Crystal & Symmetry & System & Theory & Result & measured \\
\hline
CdAlBSe$_4$ & I$\bar{4}$, No. 82 & - & r2SCAN+rVV10 & density 4.98 g/cc; energy relative to the most stable decomposition products 34 meV atom⁻¹; atomisation energy per atom 3.79 eV atom⁻¹ & - \\
ZnAuGaO$_3$ & R3m, No. 160 & - & r2SCAN & density 8.77 g/cc; atomisation energy per atom 4.12 eV atom⁻¹ & - \\
NaCaBiSe$_3$ & Cc, No. 9 & - & r2SCAN+rVV10 & density 5.37 g/cc; energy relative to the most stable decomposition products 22 meV atom⁻¹; atomisation energy per atom 3.66 eV atom⁻¹ & - \\
Sc$_2$RuCu & Fm$\bar{3}$m, No. 225 & - & r2SCAN & total magnetic moment per atom 0.00 Bohr magnetons per atom & - \\
PdPb$_2$ & I4/mcm, No. 140 & (332) slab & r2SCAN+rVV10 & surface formation energy 0.75 J/m² & - \\
Ge$_2$Bi$_3$SbTe$_8$ & Pm, No. 6 & 2D form, number of layers: 1 & rev-vdW-DF2 & ΔE$_f$ -0.12 eV atom⁻¹ & - \\
Ti$_2$MoRu & Fm$\bar{3}$m, No. 225 & - & r2SCAN & ΔE$_f$ -0.40 eV atom⁻¹ & - \\
YCdSn & I4/mmm, No. 139 & - & phonons alone in PBEsol, at 300 K & electron MFP at room temperature 15.2 nm & - \\
CsGaSiO$_4$ & P6$_3$, No. 173 & - & HSE06 & theoretical lowest direct bandgap 6.01 eV; density 4.20 g/cc; energy relative to the most stable decomposition products 28 meV atom⁻¹ & - \\
Co$_5$O$_4$(AsO$_4$)$_2$ & P$\bar{1}$, No. 2 & - & r2SCAN+U & ΔE$_f$ -1.24 eV atom⁻¹ & - \\
CuNb$_2$S$_4$ & Pmc2$_1$, No. 26 & - & PBE & total magnetic moment per atom 0.00 Bohr magnetons per atom & - \\
VZn$_3$ & Pm$\bar{3}$m, No. 221 & external pressure of 8 GPa & PET-OMAD-S (machine-learned potential) & volume per atom 12.6 Å^3/atom & VZn3 (Pm-3m) at ambient pressure: volume 14.24 Å³/atom (diffraction) \\
Re₂SeS₃ & P1̄, #2 & - & r2SCAN & volume per atom 20.2 Å^3/atom & - \\
SrAlNbO$_5$ & C2/c, No. 15 & - & r2SCAN & total magnetic moment per atom 0.00 Bohr magnetons per atom & - \\
Mg$_2$Si & P31m, No. 157 & - & PBE & ΔE$_f$ 0.00 eV atom⁻¹ & Mg2Si (Fm-3m): formation enthalpy -67 kJ/mol \\
Gd2Ir11B7 & Pm & - & r2SCAN & density 16.30 g/cc; atomisation energy per atom 6.97 eV atom⁻¹; density of states at the Fermi energy 0.28 per eV per atom & - \\
Cu$_2$PtI$_4$ & P$\bar{1}$, No. 2 & - & HSE06+D3 & ΔE$_f$ -0.18 eV atom⁻¹ & - \\
Rb2K2O(O2) & Cmmm & - & r2SCAN+rVV10 & total magnetic moment per atom 0.00 Bohr magnetons per atom & - \\
ordered Cd$_{0.5}$Hg$_{0.5}$S$_{0.75}$Te$_{0.25}$ & P3m1, No. 156 & - & Stillinger-Weber (force field) & lowest zone-center optical phonon frequency (negative if imaginary) 37.84 cm^-1 & - \\
wurtzite ZnO & P6$_3$mc, No. 186 & under biaxial strain of +1.2% in the (0001) plane & SevenNet-l3i5 (machine-learned potential) & ΔE vs. the undeformed cell 2.245 meV atom⁻¹; direction-averaged in-plane stress σ$_{ip}$ (positive for tension) 2.393 GPa & - \\
ZrNbCAs & P$\bar{3}$m1, No. 164 & - & r2SCAN & volume per atom 15.3 Å^3/atom & - \\
Ca2LuRuO6 & P42/n & - & r2SCAN & maximum local magnetic moment 1.58 μB; magnetisation μ$_{0M}$ 0.00 T; energy advantage of parallel spin alignment over the best alternative arrangement -36 meV per magnetic atom & - \\
K$_2$PdP$_2$ & Cmcm, No. 63 & - & HSE06 & theoretical bandgap 1.78 eV & - \\
Ca(SCN)$_2$ & P4$_2$/nmc, No. 137 & - & r2SCAN+rVV10 & total magnetic moment per atom 0.00 Bohr magnetons per atom & - \\
CdI2-type MgBr2 & P-3m1 & sheet, 2 layers & PET-OMat-S+D3(BJ) (machine-learned potential) & cleaving energy 0.21 J/m² & - \\
Zr$_2$TiN$_3$ & P$\bar{3}$m1, No. 164 & - & WC & volume per atom 11.1 Å^3/atom & - \\
LiBi2SbO6 & R3 & - & DD-r2SCANH with spin-orbit coupling & theoretical bandgap 4.39 eV & - \\
Nb$_2$WMo$_2$ & C2/m, No. 12 & (110) slab, 8.5 Å thin film & PBEsol & surface formation energy 3.16 J/m² & - \\
TaWCo6 & P-6m2 & - & PBEsol & volume per atom 11.3 Å^3/atom & - \\
Sr$_2$ScO$_3$Cl & P4/nmm, No. 129 & - & r2SCAN+rVV10 & theoretical bandgap 4.60 eV & - \\
TaWTi$_2$ & Fm$\bar{3}$m, No. 225 & - & PBEsol & second-order elastic constant C$_{44}$ 43.28 GPa; direction-averaged ω$_p$ 7.793 eV; direction-averaged resistivity scaling figure of merit (ρ$_{0λ}$) 3.878 10⁻¹⁶ Ω m²; Poisson's ratio (Voigt–Reuss–Hill average) 0.404; speed of sound (longitudinal, polycrystalline) 4.401 km s⁻¹; isotropic aggregate V$_S$ 1.766 km s⁻¹ & - \\
TiSiAs & P4/nmm, No. 129 & - & rev-vdW-DF2 & density 5.31 g/cc; energy relative to the most stable decomposition products -5 meV atom⁻¹; density of states at the Fermi energy 0.38 per eV per atom & - \\